DFT results

- Ga2Mn3Tb3Si (space group No. 189): r²SCAN CV at 50 K 76.5 J/(mol K), CV at 100 K 157.5 J/(mol K), CV at 200 K 203.4 J/(mol K), CV at 298 K 214.2 J/(mol K), CV at 600 K 222.3 J/(mol K), CV at 1000 K 223.2 J/(mol K)
- V2Si2O7 (space group No. 227): r²SCAN+U CV at 50 K 12 J/(mol K), CV at 100 K 46 J/(mol K), CV at 200 K 121 J/(mol K), CV at 298 K 175 J/(mol K), CV at 600 K 240 J/(mol K), CV at 1000 K 261 J/(mol K)
- Mn2Ca2O2SeS (space group No. 8): r²SCAN CV at 50 K 41.6 J/(mol K), CV at 100 K 98.4 J/(mol K), CV at 200 K 154.4 J/(mol K), CV at 298 K 175.2 J/(mol K), CV at 600 K 192.8 J/(mol K), CV at 1000 K 196.8 J/(mol K)
- alpha-SnSe (space group No. 62): r²SCAN+rVV10 CV at 50 K 25.4 J/(mol K), CV at 100 K 40.2 J/(mol K), CV at 200 K 47.0 J/(mol K), CV at 298 K 48.6 J/(mol K), CV at 600 K 49.6 J/(mol K), CV at 1000 K 49.8 J/(mol K); vs observed: heat capacity 51.76 J/(mol K) (298.15 K, differential scanning calorimetry)
- Cs3TaSe4 (space group Pnma): r²SCAN+rVV10 CV at 50 K 120.8 J/(mol K), CV at 100 K 161.6 J/(mol K), CV at 200 K 186.4 J/(mol K), CV at 298 K 192.8 J/(mol K), CV at 600 K 197.6 J/(mol K), CV at 1000 K 199.2 J/(mol K)
- BiAgBa2 (space group No. 225): r²SCAN+rVV10 CV at 50 K 75.6 J/(mol K), CV at 100 K 92.4 J/(mol K), CV at 200 K 98.0 J/(mol K), CV at 298 K 98.8 J/(mol K), CV at 600 K 99.6 J/(mol K), CV at 1000 K 99.6 J/(mol K)
- MoYB4 (space group No. 55): r²SCAN CV at 50 K 6.6 J/(mol K), CV at 100 K 28.2 J/(mol K), CV at 200 K 68.4 J/(mol K), CV at 298 K 97.2 J/(mol K), CV at 600 K 132.0 J/(mol K), CV at 1000 K 142.8 J/(mol K)
- Sn2TlBr5 (space group No. 140): r²SCAN+rVV10 CV at 50 K 132.0 J/(mol K), CV at 100 K 176.0 J/(mol K), CV at 200 K 192.8 J/(mol K), CV at 298 K 196.8 J/(mol K), CV at 600 K 198.4 J/(mol K), CV at 1000 K 199.2 J/(mol K)
- Hg3CdTe4 (space group P-43m): r²SCAN+rVV10 CV at 50 K 119.2 J/(mol K), CV at 100 K 169.6 J/(mol K), CV at 200 K 191.2 J/(mol K), CV at 298 K 196.0 J/(mol K), CV at 600 K 198.4 J/(mol K), CV at 1000 K 199.2 J/(mol K)
- NpNa4O5 (space group No. 87): r²SCAN CV at 50 K 31 J/(mol K), CV at 100 K 92 J/(mol K), CV at 200 K 174 J/(mol K), CV at 298 K 208 J/(mol K), CV at 600 K 237 J/(mol K), CV at 1000 K 245 J/(mol K); vs observed: heat capacity 219 J/(mol K) (polycrystal, 298.15 K, relaxation calorimetry)
- ReCsO4 (space group No. 62): r²SCAN CV at 50 K 57.0 J/(mol K), CV at 100 K 77.4 J/(mol K), CV at 200 K 101.4 J/(mol K), CV at 298 K 115.2 J/(mol K), CV at 600 K 136.2 J/(mol K), CV at 1000 K 144.0 J/(mol K)
- GaMnYO5 (space group No. 55): r²SCAN+U CV at 50 K 12.8 J/(mol K), CV at 100 K 48.0 J/(mol K), CV at 200 K 110.4 J/(mol K), CV at 298 K 146.4 J/(mol K), CV at 600 K 183.2 J/(mol K), CV at 1000 K 193.6 J/(mol K)
- LaTeCl (space group No. 129): r²SCAN+rVV10 CV at 50 K 31.5 J/(mol K), CV at 100 K 56.1 J/(mol K), CV at 200 K 69.0 J/(mol K), CV at 298 K 72.0 J/(mol K), CV at 600 K 74.1 J/(mol K), CV at 1000 K 74.7 J/(mol K)
- SbAsTe3 (space group No. 62): r²SCAN+rVV10 CV at 50 K 68.0 J/(mol K), CV at 100 K 103.5 J/(mol K), CV at 200 K 118.5 J/(mol K), CV at 298 K 122.0 J/(mol K), CV at 600 K 124.0 J/(mol K), CV at 1000 K 124.5 J/(mol K)
- AgCaSb (space group No. 186): r²SCAN+rVV10 CV at 50 K 33.3 J/(mol K), CV at 100 K 57.6 J/(mol K), CV at 200 K 69.6 J/(mol K), CV at 298 K 72.3 J/(mol K), CV at 600 K 74.1 J/(mol K), CV at 1000 K 74.7 J/(mol K)
- ScLiCs2Cl6 (space group No. 166): r²SCAN+rVV10 CV at 50 K 99 J/(mol K), CV at 100 K 171 J/(mol K), CV at 200 K 222 J/(mol K), CV at 298 K 236 J/(mol K), CV at 600 K 246 J/(mol K), CV at 1000 K 248 J/(mol K)
- CrInO3 (space group No. 62): r²SCAN+U CV at 50 K 12.5 J/(mol K), CV at 100 K 34.5 J/(mol K), CV at 200 K 72.5 J/(mol K), CV at 298 K 94.0 J/(mol K), CV at 600 K 115.5 J/(mol K), CV at 1000 K 121.0 J/(mol K)
- CrSeS (space group No. 186): r²SCAN+rVV10 CV at 50 K 12.6 J/(mol K), CV at 100 K 34.8 J/(mol K), CV at 200 K 58.5 J/(mol K), CV at 298 K 66.6 J/(mol K), CV at 600 K 72.6 J/(mol K), CV at 1000 K 74.1 J/(mol K)
- Ba2InSbO6 (space group Fm-3m): r²SCAN CV at 50 K 45 J/(mol K), CV at 100 K 108 J/(mol K), CV at 200 K 175 J/(mol K), CV at 298 K 206 J/(mol K), CV at 600 K 236 J/(mol K), CV at 1000 K 244 J/(mol K)
- V2CaO6 (space group No. 15): r²SCAN CV at 50 K 32.4 J/(mol K), CV at 100 K 76.5 J/(mol K), CV at 200 K 133.2 J/(mol K), CV at 298 K 163.8 J/(mol K), CV at 600 K 202.5 J/(mol K), CV at 1000 K 216.0 J/(mol K); vs observed: V2CaO6 (C2/m): heat capacity 170.75 J/(mol K) (298 K)
- Ag3PO4 (space group No. 15): r²SCAN CV at 50 K 57.6 J/(mol K), CV at 100 K 93.6 J/(mol K), CV at 200 K 131.2 J/(mol K), CV at 298 K 152.8 J/(mol K), CV at 600 K 181.6 J/(mol K), CV at 1000 K 192.8 J/(mol K); vs observed: Ag3PO4 (P-43n): heat capacity 37.5 cal/(mol K) (293 to 325 K, mean over temperature range)
- quadruple perovskite Fe4Cu3GdO12: r²SCAN+U CV at 50 K 42 J/(mol K), CV at 100 K 138 J/(mol K), CV at 200 K 296 J/(mol K), CV at 298 K 380 J/(mol K), CV at 600 K 464 J/(mol K), CV at 1000 K 486 J/(mol K)
- CrSmTeO6 (space group No. 163): r²SCAN+U CV at 50 K 23.4 J/(mol K), CV at 100 K 61.2 J/(mol K), CV at 200 K 125.1 J/(mol K), CV at 298 K 163.8 J/(mol K), CV at 600 K 205.2 J/(mol K), CV at 1000 K 216.9 J/(mol K)
- La3ScO6 (space group Cmc21): r²SCAN CV at 50 K 39 J/(mol K), CV at 100 K 101 J/(mol K), CV at 200 K 176 J/(mol K), CV at 298 K 208 J/(mol K), CV at 600 K 237 J/(mol K), CV at 1000 K 245 J/(mol K)
- Zn2Cr2O7 (space group C2/c): r²SCAN+U CV at 50 K 42 J/(mol K), CV at 100 K 98 J/(mol K), CV at 200 K 170 J/(mol K), CV at 298 K 209 J/(mol K), CV at 600 K 252 J/(mol K), CV at 1000 K 266 J/(mol K)
- DyNiP (space group P63/mmc): r²SCAN CV at 50 K 19.5 J/(mol K), CV at 100 K 43.2 J/(mol K), CV at 200 K 62.4 J/(mol K), CV at 298 K 68.7 J/(mol K), CV at 600 K 73.2 J/(mol K), CV at 1000 K 74.1 J/(mol K)
- CuBaAsS4 (space group No. 82): r²SCAN+rVV10 CV at 50 K 59.5 J/(mol K), CV at 100 K 103.6 J/(mol K), CV at 200 K 144.9 J/(mol K), CV at 298 K 159.6 J/(mol K), CV at 600 K 170.8 J/(mol K), CV at 1000 K 172.9 J/(mol K)
- C2H2O4Pb (space group No. 19): r²SCAN+rVV10 CV at 50 K 40.5 J/(mol K), CV at 100 K 81.9 J/(mol K), CV at 200 K 113.4 J/(mol K), CV at 298 K 128.7 J/(mol K), CV at 600 K 165.6 J/(mol K), CV at 1000 K 192.6 J/(mol K)
- BaAg2ZnF8 (space group P-1): r²SCAN CV at 50 K 74 J/(mol K), CV at 100 K 156 J/(mol K), CV at 200 K 238 J/(mol K), CV at 298 K 268 J/(mol K), CV at 600 K 290 J/(mol K), CV at 1000 K 296 J/(mol K)
- NiMgP2O7 (space group No. 5): r²SCAN+U CV at 50 K 23 J/(mol K), CV at 100 K 67 J/(mol K), CV at 200 K 136 J/(mol K), CV at 298 K 177 J/(mol K), CV at 600 K 235 J/(mol K), CV at 1000 K 258 J/(mol K)
- Ca3Ga3NbSi2O14 (space group P321): r²SCAN CV at 50 K 69 J/(mol K), CV at 100 K 177 J/(mol K), CV at 200 K 324 J/(mol K), CV at 298 K 412 J/(mol K), CV at 600 K 518 J/(mol K), CV at 1000 K 552 J/(mol K)
- BiScO3 (space group Pnma): r²SCAN CV at 50 K 21.5 J/(mol K), CV at 100 K 48.0 J/(mol K), CV at 200 K 86.5 J/(mol K), CV at 298 K 103.5 J/(mol K), CV at 600 K 118.5 J/(mol K), CV at 1000 K 122.5 J/(mol K)